Calculated properties

* GdAgO$_3$ [Pbcm]: r2SCAN meta-GGA largest atomic moment 6.87 μB, magnetisation 0.00 T, lead of parallel spins over the best other order -1 meV per magnetic atom
* Y$_3$Mg$_2$Cu$_3$ [Cmcm]: r2SCAN meta-GGA (remark: the magnetic order is undecided) largest atomic moment 0.09 μB, magnetisation 0.03 T, size of the spin polarisation at Fermi level 7 %
* Ba$_7$Ca$_8$Cu(O$_2$)$_{16}$ [P1]: PBE0 (remark: the magnetic order is undecided) largest atomic moment 0.62 μB, magnetisation 0.02 T
* Hf$_2$TiNbN$_4$ [I$\bar{4}$m2]: r2SCAN meta-GGA (remark: the magnetic order is undecided) largest atomic moment 0.29 μB, magnetisation 0.00 T, size of the spin polarisation at Fermi level 0.00 %, lead of parallel spins over the best other order -2.1 meV per magnetic atom
* Co$_3$GaC [Pm$\bar{3}$m]: r2SCAN meta-GGA largest atomic moment 0.99 μB, magnetisation 0.65 T, size of the spin polarisation at Fermi level 2 %, lead of parallel spins over the best other order 17 meV per magnetic atom
* Ca5V3O13 [P-1]: r2SCAN+U largest atomic moment 0.87 μB, magnetisation 0.00 T, lead of parallel spins over the best other order -5.8 meV per magnetic atom
* CoBrF [Pmn2$_1$]: r2SCAN+rVV10 largest atomic moment 2.50 μB, magnetisation 0.00 T, lead of parallel spins over the best other order -13 meV per magnetic atom
* Cu$_4$FeAl$_3$O$_8$ [P$\bar{3}$m1]: r2SCAN+U largest atomic moment 3.95 μB, magnetisation 0.00 T, lead of parallel spins over the best other order -3 meV per magnetic atom
* SrNi$_4$Si [P4/nmm]: r2SCAN meta-GGA largest atomic moment 0.13 μB, magnetisation 0.00 T, size of the spin polarisation at Fermi level 0.00 %, lead of parallel spins over the best other order -8 meV per magnetic atom
* Nb$_{16}$V$_{15}$TeO$_{80}$ [Cm]: DFT (PBEsol) (remark: the magnetic order is undecided) largest atomic moment 0.21 μB, magnetisation 0.01 T
* Mn2CoSi [P4/nmm]: r2SCAN meta-GGA largest atomic moment 3.22 μB, magnetisation 0.78 T, size of the spin polarisation at Fermi level 100 %
* O1-cobalt dioxide: r2SCAN+U largest atomic moment 1.04 μB, magnetisation 0.00 T, lead of parallel spins over the best other order -18 meV per magnetic atom
* TiNbVO$_6$ [C2/m]: r2SCAN meta-GGA largest atomic moment 1.38 μB, magnetisation 0.00 T, lead of parallel spins over the best other order -1 meV per magnetic atom
* C15 TiFe$_2$: r2SCAN meta-GGA largest atomic moment 2.49 μB, magnetisation 0.99 T, size of the spin polarisation at Fermi level 6 % [experimental value: TiFe2 (P63/mmc): ordered moment = 1.4 μB (for Fe, the largest, on the 6h site, at 4 K)]
* V2O3 [P21/c]: r2SCAN+U largest atomic moment 1.52 μB, magnetisation 0.00 T, lead of parallel spins over the best other order -1 meV per magnetic atom [experimental value: V2O3 (phase not stated): ordered moment = 1.2 μB (for V, antiferromagnetic phase)]
* YTcSi [P4/nmm]: r2SCAN meta-GGA largest atomic moment 0.51 μB, magnetisation 0.04 T, size of the spin polarisation at Fermi level 37 %, lead of parallel spins over the best other order 13 meV per magnetic atom